DFT results

tetragonal AgAsLu2Se2 (space group I-4m2, no. 119) by r2SCAN+SOC → formation energy per atom -1.2 eV per atom
trigonal S7Ta2TeW2 (space group P3m1, no. 156) by HSE06+D3(BJ) (remark: doubtful: it includes the strain energy of another functional's geometry) → formation energy per atom -1.0 eV per atom
orthorhombic AlAu4Ba2GaGe2 (space group C222, no. 21) by rev-vdW-DF2 → formation energy per atom -0.6 eV per atom
monoclinic potassium manganese tungsten oxide KMnW2O8 (space group C2/c, no. 15) by DFT (r2SCAN) → formation energy per atom -2.3 eV per atom
rhombohedral hafnium vanadium carbide HfV2C2 (space group R-3m, no. 166) by SevenNet-l3i5 (machine-learned potential) → formation energy per atom -0.6 eV per atom
trigonal Ga5In3S3Se5 (space group P3m1, no. 156) by r2SCAN+D3(BJ) → formation energy per atom -0.7 eV per atom
tetragonal C8H8Cl2CoN4 (space group I4_122, no. 98) by r2SCAN+rVV10 → formation energy per atom -0.1 eV per atom
NiCr2O4 (space group Fd-3m) by MS2 → formation energy per atom -2.0 eV per atom [expt.: formation enthalpy -2.0369 eV/atom (cubic, 298 K)]
eta-Ni2OTi4 by DFT (r2SCAN) → formation energy per atom -1.1 eV per atom
hexagonal strontium palladium tin germanide Sr3PdSn3Ge2 (space group P-62m, no. 189) by DFT (r2SCAN) → formation energy per atom -0.6 eV per atom
pyrite-type As2Pt by revPBE+D3 → formation energy per atom -0.5 eV per atom [expt.: formation enthalpy -175.7 kJ/mol (powder, 298 K, torsion effusion decomposition pressures)]
CoNiPt2Se8 (space group P1) by DFT (PBEsol) (remark: doubtful: it includes the strain energy of another functional's geometry) → formation energy per atom -0.3 eV per atom